{"formula": "thallium niobium fluoride (TlNbF8)", "sg": "Amm2, orthorhombic", "xc": "HSE06", "volume [Å³ per atom]": 14.0}
{"formula": "lanthanum nickel boride (La3Ni7B2)", "sg": "R-3m, rhombohedral", "xc": "r²SCAN", "volume [Å³ per atom]": 14.1}
{"formula": "platinum selenide (Pt3Se)", "sg": "Cmcm, orthorhombic", "case": "at 4 gigapascals", "xc": "PBEsol", "volume [Å³ per atom]": 15.9}
{"formula": "intermetallic TaPd4Pt4", "sg": "I4/mmm, tetragonal", "xc": "r²SCAN", "volume [Å³ per atom]": 15.2}
{"formula": "lithium magnesium telluride (Li4MgTe3)", "sg": "R-3m, rhombohedral", "xc": "r2SCAN+rVV10", "volume [Å³ per atom]": 23.3}
{"formula": "intermetallic YAu8Zn2", "sg": "C2/m, monoclinic", "xc": "r²SCAN", "volume [Å³ per atom]": 17.7}
{"formula": "intermetallic Nb3Be3Ga2", "sg": "Cmcm, orthorhombic", "xc": "r²SCAN", "volume [Å³ per atom]": 13.4}
{"formula": "ruthenium palladium silicide (RuPdSi)", "sg": "F-43m, cubic", "xc": "r²SCAN", "volume [Å³ per atom]": 14.8}
{"formula": "rubidium cobalt fluoride (Rb2CoF4)", "sg": "I4/mmm, tetragonal", "case": "+1% uniaxial strain parallel to [110]", "xc": "PET-OMat-S (machine-learned potential)", "volume [Å³ per atom]": 17.7}
{"formula": "As1 P1 Si1 Zn1", "sg": "Cc, monoclinic", "xc": "r²SCAN", "volume [Å³ per atom]": 20.1}
{"formula": "intermetallic La4AuIn3", "sg": "P4/mmm, tetragonal", "xc": "r²SCAN", "volume [Å³ per atom]": 29.9}
{"formula": "NbSn2PtSe8", "sg": "P2/m", "xc": "r2SCAN+D3(BJ)", "volume [Å³ per atom]": 24.7}
{"formula": "calcium hafnium tungsten oxide (CaHf2WO8)", "sg": "Cmmm, orthorhombic", "xc": "r²SCAN", "volume [Å³ per atom]": 12.6}
{"formula": "mercury tin selenide (HgSnSe)", "sg": "Cmcm, orthorhombic", "xc": "r2SCAN+rVV10", "volume [Å³ per atom]": 27.3}
{"formula": "ordered Mo0.5W0.5Pt2", "sg": "C2/m, monoclinic", "case": "biaxially strained by +0.8% in the (100) plane", "xc": "EAM (force field)", "volume [Å³ per atom]": 15.9}
{"formula": "intermetallic LiIrNiGa", "sg": "Imm2, orthorhombic", "xc": "PET-OMat-S (machine-learned potential)", "volume [Å³ per atom]": 12.5}
{"formula": "barium palladium platinum chloride (Ba4PdPtCl2)", "sg": "P2/m, monoclinic", "xc": "r2SCAN+rVV10", "volume [Å³ per atom]": 33.8}
{"formula": "cesium rubidium thallium iodide (Cs2RbTl3I6)", "sg": "C2/m, monoclinic", "case": "biaxially strained by -3.6% in the (001) plane", "xc": "r²SCAN", "volume [Å³ per atom]": 48.4}
{"formula": "barium gallium oxide (Ba8Ga8O19)", "sg": "C2/m, monoclinic", "xc": "HSE06", "volume [Å³ per atom]": 14.9}
{"formula": "famatinite-type In0.75Ga0.25As", "sg": "I-42m, tetragonal", "xc": "HSE06", "volume [Å³ per atom]": 26.9}
{"formula": "SnGeSSe", "sg": "P2/m", "xc": "MACE-MPA-0 (machine-learned potential)", "volume [Å³ per atom]": 23.9}
{"formula": "hafnium tantalum tin sulfide (HfTaSnS6)", "sg": "Cm, monoclinic", "xc": "r2SCAN+rVV10", "volume [Å³ per atom]": 21.9}
{"formula": "copper cobalt oxide (Cu2Co3O4)", "sg": "P1, triclinic", "xc": "r2SCAN+U", "volume [Å³ per atom]": 12.4}
{"formula": "fluorite-type SrCl2", "sg": "Fm-3m", "xc": "MS2", "volume [Å³ per atom]": 28.3, "lab value": "volume = 28.30 Å³/atom (diffraction)"}
{"formula": "CoNi14Ir", "sg": "Amm2", "xc": "r²SCAN", "volume [Å³ per atom]": 10.9}
{"formula": "TiFePt2", "sg": "I4/mmm", "xc": "PBEsol", "volume [Å³ per atom]": 14.0}
{"formula": "potassium thallium indium chloride (K4TlInCl6)", "sg": "C2/m, monoclinic", "case": "biaxially strained by +1% in the (010) plane", "xc": "r²SCAN", "volume [Å³ per atom]": 32.1}
{"formula": "Ti3MoRu4", "sg": "P4/mmm", "xc": "PET-OMat-S (machine-learned potential)", "volume [Å³ per atom]": 14.7}
{"formula": "Ni(IO3)2·4H2O", "sg": "P21/c, monoclinic", "xc": "r2SCAN+rVV10", "volume [Å³ per atom]": 10.2, "lab value": "volume = 10.75 Å³/atom (diffraction)"}
{"formula": "GaAl3N4", "sg": "R3m", "case": "+1% biaxial strain in the (0001) plane", "xc": "r²SCAN", "volume [Å³ per atom]": 10.8}
{"formula": "intermetallic Ho3Ag4Sn4", "sg": "Immm, orthorhombic", "xc": "r²SCAN", "volume [Å³ per atom]": 22.9}
{"formula": "Ge1 Te4 Zn2", "sg": "I-42m, tetragonal", "case": "-0.75% uniaxial strain parallel to [100]", "xc": "HSE06", "volume [Å³ per atom]": 31.2}